Simulation summary

Calculations on cubic Cu₃NbS₄(100) grown on tetragonal Cu₂CdSnS₄(001) with r²SCAN+rVV10 yield a shortest distance across of 2.26 Å.
With DFT-HSE06, we obtain for the (100) surface plane of Ca₂ZrO₄ [Pbam] (11.4 Å film) a mean distance to the nearest neighbour of 2.136 Å, a distance between the film's outermost nuclei of 10.77 Å and a shortest distance between two atoms of 1.947 Å.
With HSE06 + spin-orbit coupling, we obtain for ordered InSe₀.₅S₀.₅ [P3m1] a undoped conductivity over relaxation time (a, 600 K) of 0.00015 ×10¹⁸ per Ω m s, a undoped conductivity over relaxation time (a, 900 K) of 0.0085 ×10¹⁸ per Ω m s, a undoped conductivity over relaxation time (c, 600 K) of 0.00013 ×10¹⁸ per Ω m s and a undoped conductivity over relaxation time (c, 900 K) of 0.0071 ×10¹⁸ per Ω m s.
Calculations on TaN(101̄0) (P6̄m2) grown on cubic ZnSe(110) with r²SCAN+rVV10 yield a shortest distance across of 2.15 Å and an interface dipole of -0.25 eV.
Experiment gives PtGe2 (Pnnm) a resistivity of 28.2 μΩ cm. With DFT-r2SCAN, we obtain for platinum digermanide [Pnnm] a resistivity at 300 K of 28 μΩ cm.
With DFT-r2SCAN, we obtain for BaSrMgWO₆ [F4̄3m] an electronic permittivity of 4.14, an ionic permittivity of 21.1, a refractive index of 2.03, a birefringence of 0.000, a reflectance below the gap of 0.116 and an electronic polarisability of 15.7 Å³ per formula unit.
Calculations on the (0001) surface of IrZn2Ge [P63/mmc] (16.4 Å film) with DFT-PBEsol yield a surface energy of 1.2 J/m².
Calculations on the (401̄) surface plane of Dy₂BC [C2/m] with DFT-r2SCAN yield a work function of 3.1 eV.
Calculations on Mg₇Sn [I4/mmm] with DFT-r2SCAN yield a unscreened plasma energy of free electrons of 6.89 eV, a least unscreened plasma energy over polarisations of 6.51 eV, a lowest plasmon of 11.66 eV, a plasmonic quality −ε1/ε2 at 633 nm of 1.6, a sunlight absorbed by an opaque piece of 17 % and a daylight through a 10 nm film of 19 %.
Calculations on Cd4Al6O12S [I-43m] with DFT-r2SCAN yield an energy above hull of 0.0 meV/atom, a cohesive energy of 5.30 eV/atom and a density of 4.01 g/cm³.
Calculations on Rb2HgBr3Cl [Immm] with r²SCAN+rVV10 yield a quadrupole coupling size (Cl) of 25.9 MHz and a highest NQR line (Cl) of 13.0 MHz.
With DFT-r2SCAN, we obtain for YCu4In8 [I4/mmm] a nearest neighbours (Cu–In) of 2.79 Å and a nearest neighbours (Y–In) of 3.21 Å.
With DFT-r2SCAN, we obtain for EuCuScS₃ [P2₁/m] a net magnetic moment of 0.0 μB per atom.
Calculations on Cs₃Ag₂ZnF₉ [P4/mmm] with DFT-r2SCAN yield a plasma frequency of 2.25 eV, a rms Fermi velocity of 3.75 ×10⁵ m/s, a resistivity times mean free path of 38.5 ×10⁻¹⁶ Ω m², a lowest plasma frequency of 0.79 eV, a highest plasma frequency of 2.70 eV and a resistivity times mean free path along best axis of 27.6 ×10⁻¹⁶ Ω m².
Calculations on KBaCu2Sb2 [P4mm] with the bands' velocities (r²SCAN, with PBEsol's spin-orbit correction) yield a plasma energy in r2SCAN, with any correction for spin-orbit coupling of 2.39 eV.
Calculations on Ba₂Ga₃Si [P6/mmm] (-2% biaxial strain in the (11-20) plane) with PET-OMat-S (machine-learned potential) yield an energy relative to the unstrained cell of 6.442 meV/atom and a mean in-plane stress, positive in tension of -1.854 GPa.
Experiment gives YbAgGe (P-62m) a volume of 19.81 Å³/atom (diffraction). Calculations on YbAgGe [P6̄2m] with SCAN yield a volume of 20 Å³ per atom.
With DFT-r2SCAN, we obtain for MgNiAs [P4/nmm] a mean Bader charge (Mg) of 1.62 e, a mean Bader charge (Ni) of -0.27 e and a mean Bader charge (As) of -1.35 e.
With r²SCAN+rVV10, we obtain for CuPd₃O₈ [C2/m] a mean Bader charge (Cu) of 1.45 e, a mean Bader charge (Pd) of 1.51 e and a mean Bader charge (O) of -0.75 e.
Calculations on MgSiAsP [I2₁2₁2₁] with r²SCAN + spin-orbit coupling yield a undoped Seebeck coefficient (a, 900 K) of -396 μV/K, a undoped Seebeck coefficient (b, 900 K) of -404 μV/K and a undoped Seebeck coefficient (c, 900 K) of -426 μV/K.
Calculations on Na2CdSnSe2S2 [C2] with DFT-r2SCAN yield a r2SCAN gap without the coupling of 1.90 eV.
Calculations on Zr₂Ni₃CuIn₂ [P3m1] with DFT-r2SCAN yield a mean Bader charge (Zr) of 1.58 e, a mean Bader charge (Ni) of -0.86 e, a mean Bader charge (Cu) of -0.65 e and a mean Bader charge (In) of 0.03 e.
In the lab, MnO (Fm-3m) shows an ordered moment of 4.79 μB (for Mn). Calculations on rock-salt MnO [Fm-3m] with vdW-DF3-opt2 yield a spin moment of Mn of 4.00 μB.
Calculations on NaErO2 [R-3m] with DFT-r2SCAN (remark: without LO-TO splitting) yield a highest zone-center phonon frequency of 503 cm⁻¹.
With r²SCAN+rVV10, we obtain for Tl₃Mg₂SbTe₆ [C2/m] a plasma frequency of 2.70 eV, a rms Fermi velocity of 4.03 ×10⁵ m/s, a resistivity times mean free path of 29.4 ×10⁻¹⁶ Ω m², a lowest plasma frequency of 2.48 eV, a highest plasma frequency of 3.06 eV and a resistivity times mean free path along best axis of 22.8 ×10⁻¹⁶ Ω m².
With r²SCAN+rVV10, we obtain for monoclinic gallium monotelluride [C2/m] (at 600 K) a median speed (heat carriers along the best direction) of 1.4 km/s and a median lifetime (heat carriers along the best direction) of 15 ps.
With DFT-HSE06, we obtain for InSn₂Sb [I4̄2d] a computed band gap of 0.0 eV.
With r²SCAN + spin-orbit coupling, we obtain for electrons in MoO3 [R3c] a highest power factor over relaxation time (300 K) of 20 ×10¹⁰ W/(m K² s), a highest power factor over relaxation time (600 K) of 52 ×10¹⁰ W/(m K² s) and a highest power factor over relaxation time (900 K) of 70 ×10¹⁰ W/(m K² s).
With DFT-r2SCAN, we obtain for CoNiP2 [Pmc21] a shear modulus of 77.8 GPa, a Young's modulus of 202 GPa, a Poisson ratio of 0.30, a density of 6.31 g/cm³, a hydrostatic bulk modulus of 166 GPa and a universal anisotropy index of 0.66.
Calculations on scheelite-type yttrium orthoarsenate [I4₁/a] with DFT-PBEsol yield a formation energy of -2.5 eV per atom.
Calculations on hexagonal rubidium trifluorozincate with DFT-r2SCAN yield a mean electron effective mass of 0.48 electron masses.
Calculations on Li on Zn's site in zinc-blende ZnS [F-43m] (in the growth that favours it most) with r²SCAN with HSE06 band edges (remark: further charges may be stable) yield a formation energy with Fermi level at valence band top (charge +1) of 1.32 eV, a formation energy with Fermi level at valence band top (charge 0) of 1.27 eV and a formation energy with Fermi level at valence band top (charge -1) of 1.54 eV.